When C30H24Cl6N4O8Zn2 (P-1) is calculated with r²SCAN+rVV10, the elastic stiffness C24 is -2.8 GPa, the elastic stiffness C25 is 0.3 GPa, the elastic stiffness C26 is 9.4 GPa, the elastic stiffness C34 is 6.2 GPa, the elastic stiffness C35 is -0.7 GPa and the elastic stiffness C36 is -2.1 GPa.

We ran HSE06 on F on Se's site in SiAs4Se8 (F-43m) (site 16e at 0.12 0.12 0.12) and found that its ε(+/0) − E_v is 1.03 eV and its E_c − ε(+/0) is 0.00 eV.

When Ta substituting for W (site 1 of 3) in WSe2 (P-6m2) (1 in 12) is calculated with HSE06, the calculated widest band gap in the vicinity of the Fermi level is 1.054 eV and the calculated ε(lowest unoccupied) − ε(highest occupied) is 0.000 eV. In experiments on WSe2 (P-6m2), the optical gap is 1.65 eV (film, 1 layer, A exciton absorption peak).

We ran r2SCAN on orthorhombic ScTi (Pbcm) and found that its Drude plasma energy ħΩ_p is 0.56 eV, its Fermi-surface rms average of v_F is 1.26 ×10⁵ m/s, its electrical resistivity times electron MFP is 223 ×10⁻¹⁶ Ω m², its ω_p,min is 0.51 eV, its Drude plasma energy (maximum over directions) is 0.63 eV and its electrical resistivity times electron mean free path (ρ·λ) for transport along the best axis is 196 ×10⁻¹⁶ Ω m².

When Nb2IrCo5 (Amm2) is calculated with r²SCAN+rVV10, the E_f is -0.12 eV/atom.

When cubic V3Ru (Pm-3n) is calculated with rMS-RPBEl, the density of states N(E) averaged over approximately E_F ± 0.2 eV is 0.799 states/eV per atom.

When the random-alloy phase of NbN0.5S0.5 (P-6m2) is calculated with r2SCAN, the mixing enthalpy is 211.1 meV atom⁻¹, the solid-solution interaction parameter W is 1.688 eV per shared site, the density is 7.24 g/cm³ and the (V − V_Vegard)/V_Vegard is 1.5 %.

We ran r2SCAN on monoclinic RhSiTe (P21/c) and found that its ΔE_hull is 18 meV atom⁻¹, its cohesive energy of the solid is 4.68 eV/atom, its density is 7.43 g/cm³ and its formation energy E_f calculated with spin–orbit coupling (SOC) is -0.545 eV/atom.